Simulation summary

Within r2SCAN, Ru5Pt intermetallic [P-62m, no. 189] is found to have a bare intraband plasma frequency ħω_p of 5.18 eV, a smallest principal value of unscreened ħω_p of 4.36 eV, an energy of the lowest-lying plasmon of 10.01 eV, a −ε1/ε2 at 633 nm of 0.25, a percentage of solar radiation absorbed by an opaque slab of 26 % and a T_lum (film thickness 10 nm) of 7 %.
Interstitial H in SiSeS [Cmmm] was studied in r2SCAN+rVV10 with HSE06 band edges, where its (+/-) charge transition level above the VBM equals 1.73 eV and its (+/-) charge transition level below the CBM equals 1.31 eV.
Within r2SCAN+rVV10, the interface between Co(0001) and LiYF4(101) is found to have an interface distance d_int of 2.18 Å.
Within r2SCAN, As4 Hf2 Ni2 Pd2 Ti1 [Pm, no. 6] is found to have a resistivity–mean free path product along the worst axis of 132 ×10⁻¹⁶ Ω m².
Within r2SCAN, LiPdIn2 [Fm-3m] is found to have an optical absorption per unit volume of a small spherical particle in water between 400 and 700 nm of 13 μm²/μm³ and an optical absorption per unit volume of a small spherical particle in water between 700 and 1350 nm of 6.7 μm²/μm³.
Within r2SCAN, Hf2ZrPd4Sb4 [Pm] is found to have an intraband plasma frequency of 1.17 eV, a Fermi-surface rms average of vF of 2.72 ×10⁵ m/s, a ρλ of 107 ×10⁻¹⁶ Ω m², a lowest Drude plasma frequency of 0.63 eV, a largest principal value of ωp of 1.60 eV and a product of resistivity and electron mean free path along the most favourable axis of 62.3 ×10⁻¹⁶ Ω m².
Within r2SCAN+rVV10, ReHCl6 [P-1] is found to have an energy above the hull (EAH) of 15 meV per atom, a cohesive energy of 3.06 eV/atom, a crystallographic density Dx of 3.71 g/cm3 and a formation energy E_f calculated with spin–orbit coupling (SOC) of -0.782 eV/atom.
Within r2SCAN, ordered Hf14.5Ti0.5O16N9 [Cm, no. 8] is found to have a V/N of 13.9 Å³ per atom.
Y2H2Se3S [Pm] was studied in HSE06+D3, where its calculated Eg equals 2.70 eV.
Within r2SCAN, Hf2Ni2Sn [P42/mnm] is found to have a ⟨q_Bader⟩(Hf) of 1.52 e, a ⟨q_Bader⟩(Ni) of -1.23 e and a ⟨q_Bader⟩(Sn) of -0.58 e.
In the lab, LaGaO3 (Pnma) shows a band gap of 4.4 eV. orthorhombic lanthanum gallium oxide [Pnma, no. 62] (on the r2SCAN structure) was studied in CAM-B3LYP, where its calculated Eg equals 8.59 eV.
Within r2SCAN, Ag5Al2 intermetallic [P-1, no. 2] is found to have a principal EFG component Vzz at the Al site of 0.48 ×10²¹ V/m², a η of the EFG at Al of 0.53, an absolute value of the nuclear quadrupole coupling constant of aluminum of 1.69 MHz and a highest pure quadrupole resonance frequency of aluminum of 0.482 MHz.